Simulation summary

At the DFT-r2SCAN level, KTe3O6F in R-3 shows a per-atom electron population of the occupied K(3p) states of 6.0, a normalized first moment of the occupied K 3p projected density of states about the VBM of -11.72 eV, a per-atom electron population of the occupied Te(5s) states of 1.4, a normalized first moment of the occupied Te 5s projected density of states about the VBM of -8.32 eV, a per-atom electron population of the occupied Te(5p) states of 1.9 and a normalized first moment of the occupied Te 5p projected density of states about the VBM of -4.44 eV.
At the r²SCAN+U level, NaCuScCl6 in C2 shows a Cu quadrupolar coupling constant CQ (absolute value) of 95.3 MHz, a highest NQR transition frequency for Cu of 47.7 MHz, a Vzz(Sc) of 2.11 ×10²¹ V/m², an EFG asymmetry (Sc) of 0.41, a Sc quadrupolar coupling constant CQ (absolute value) of 11.2 MHz and a highest NQR transition frequency for Sc of 2.37 MHz.
According to DFT-r2SCAN, Heusler AlNi₂Sc has an unscreened intraband plasma energy of 5.41 eV, a first (lowest) plasmon energy of 15.53 eV, a percentage of solar radiation absorbed by an opaque slab of 41 %, a T_vis of a 10 nm film of 37 % and an average interband ε₂ between 800 and 2500 nm of 27.
According to r²SCAN+U, Ni₂O₆PaRb₃ in C2/m, monoclinic has a per-atom electron population of the occupied Pa(5f) states of 1.6, a normalized first moment of the occupied Pa 5f projected density of states about the VBM of -1.65 eV, a per-atom electron population of the occupied O(2p) states of 5.0 and a normalized first moment of the occupied O 2p projected density of states about the VBM of -2.03 eV.
At the DFT-r2SCAN level, AgCd₂O₆Te in P1, triclinic shows a magnetic moment of 0.00 μ_B/atom.
Experimentally, unstrained ZrO2 (P21/c) has a band gap of 5.5 eV. At the HSE06@PBE level, monoclinic ZrO2 in P21/c (-4.5% uniaxial strain along [001]) shows a calculated Eg of 5.89 eV.
According to r²SCAN+rVV10 with HSE06 band edges, the point defect Br_I in ISe₄Tc₃ in P2₁/c, monoclinic (under the most favorable growth conditions for the defect) (remark: Its formation energy is below zero at every Fermi level, so either the crystal takes up this defect in bulk, or a competing phase that would limit it isn't listed) has an E_f(q = 0, EF = E_VBM) of -0.35 eV.
According to DFT-r2SCAN, Ag₃Ga₄Zn₂ in P3m1, trigonal has an average Bader charge of Ag of -0.15 e, an average Bader charge of Zn of 0.15 e and an average Bader charge of Ga of 0.04 e.
At the r²SCAN with HSE06 band edges level, largely disordered Be3Al on amorphous HfO2 (remark: a learned potential made the glass; doubtful) shows a barrier height ΦBp of 4.325 eV.
At the r²SCAN+rVV10 level, AuSn₅Te₄ in I4/mmm, tetragonal shows a hyperbolic spectral bandwidth Δ(ħω) of 0.00 eV and an average interband ε₂ between 800 and 2500 nm of 53.
At the DFT-r2SCAN level, AuGe₃Y₂ in Fmmm, orthorhombic shows a DOS(EF) (with SOC) of 0.31 per eV per atom.
According to r²SCAN+rVV10, Ga₂O₃-doped SnO₂ glass (17 mol% Ga₂O₃) (remark: a learned potential made the glass; this method failed its lab check; its conductivities tend to be low) has an Allen–Feldman κ at 600 K of 0.940 W m⁻¹ K⁻¹.
At the r²SCAN+rVV10 level, Ba3P2S8 in P21/c shows a b-axis hole effective mass of 0.62 mₑ, a hole eff. mass (c direction) of 1.0 mₑ and an effective hole mass parallel to a of 40 mₑ.
According to r²SCAN with HSE06 band edges, In on Zn's site in ZnO in P63mc (site 2b at 1/3 2/3 0.17, in the growth that favours it most) (remark: further charges may be stable) has an E_f(q = +1, EF = E_VBM) of -1.85 eV.
At the HSE06 + SOC level, ZnIn2Te4 in P-42m shows an intrinsic Seebeck coefficient at 600 K with DOS scattering of -538 μV/K and an intrinsic Seebeck coefficient at 900 K with DOS scattering of -474 μV/K.
At the DFT-r2SCAN level, Cu₃Sb₄Tb₃ in I4̄3d, cubic (remark: 4f levels left out) shows an energy above the convex hull of 0.0 meV per atom, a D_calc of 8.77 g/cm^3 and a formation enthalpy with spin-orbit coupling of -0.851 eV/atom.
According to DFT-r2SCAN, BaIrGa2 in P63/mmc has a DOS within ~0.2 eV of EF of 0.712 states/eV per atom and a relative total energy (Cmcm phase taken as zero) of 9.34 meV per atom.
At the PET-MAD-S 1.6 (machine-learned potential) level, LaPdSn in Pnma, orthorhombic shows a ΔHf of -0.99 eV/atom.
According to rVV10, a nanosheet of Hf₄SSe₉Ti in Cm, monoclinic (2L) has a surface ionization energy of 5.63 eV.
At the DFT-r2SCAN level, O₇Tl₂W₂ in P2₁/c, monoclinic shows an energy above the convex hull of 0.0 meV per atom, an energy of cohesion of 5.63 eV/atom, a D_calc of 8.71 g/cm^3 and a formation enthalpy with spin-orbit coupling of -1.954 eV/atom.
At the DFT-r2SCAN level, Ag₃LaPd₂ in P6/mmm, hexagonal shows an average Bader charge of La of 1.64 e, an average Bader charge of Pd of -0.53 e and an average Bader charge of Ag of -0.19 e.
According to DFT-PBEsol, As₄MoTa₄ in I4/m, tetragonal has a ΔHf of -0.54 eV/atom.
According to DFT-r2SCAN, B₂₄CMg₂ in P4̄n2, tetragonal (temperature: 300 K) has a κL along a in a single 100 nm grain of 6.1 W m⁻¹ K⁻¹, an intragrain lattice thermal conductivity along b for a grain size of 100 nm of 6.1 W m⁻¹ K⁻¹ and a phonon thermal conductivity in the c direction inside one 100 nm grain of 10 W m⁻¹ K⁻¹.
According to DFT-r2SCAN, GeMnPt₂ in Cmcm, orthorhombic has a Ge quadrupolar coupling constant CQ (absolute value) of 38.4 MHz and a highest NQR transition frequency for Ge of 6.29 MHz.
According to DFT-PBEsol, Ru2VO6 in Cmmm has a mean atomic volume of 10.0 Å³ per atom.
At the DFT-r2SCAN level, AlAsCsH in P3m1, trigonal (+2.4% isotropic strain within the (0001) plane) shows a mean atomic volume of 25.5 Å³ per atom.
According to DFT-r2SCAN, Li2Ca2Si5O13 in P-1 has an elastic stiffness constant C45 of 0.5 GPa, an elastic stiffness constant C46 of 1.6 GPa and an elastic stiffness constant C56 of 3.1 GPa.
According to r²SCAN+rVV10, trigonal HfTe₂(0001) deposited on monoclinic In₂Ge₂O₇(110) (remark: this method failed a lab check: work of separation) has a W_sep of 0.41 J m⁻².
At the DFT-r2SCAN level, Sc4TaIr5 in P4/mmm shows a CIELAB lightness L* of 74, an a* (CIELAB colour) of 6, a b* of 12 and a chroma C* of 14.
As measured, CdP2Si (I-42d) has a band gap of 2.2 eV (chalcopyrite, 0 K). At the GW (G0W0@r²SCAN) level, CdP₂Si chalcopyrite shows a calculated Eg of 2.03 eV.
At the DFT-r2SCAN level, As₂CuTm in P4/nmm, tetragonal shows an intensity reflection coefficient at 450 nm of 38 %, an intensity reflection coefficient at 550 nm of 45 %, an intensity reflection coefficient at 633 nm of 49 % and an intensity reflection coefficient at 650 nm of 49 %.
According to DFT-r2SCAN, AgO₆Se₂Sr in C2/c, monoclinic has a rate of change of the band gap with pressure of 4.6 meV/GPa, a calculated dE_g/d ln V of -0.19 eV, a calculated derivative of the smallest direct gap with respect to ln V of -0.31 eV, a logarithmic volume derivative of the magnetic moment of -0.04 and a bulk modulus of elasticity of 41.6 GPa.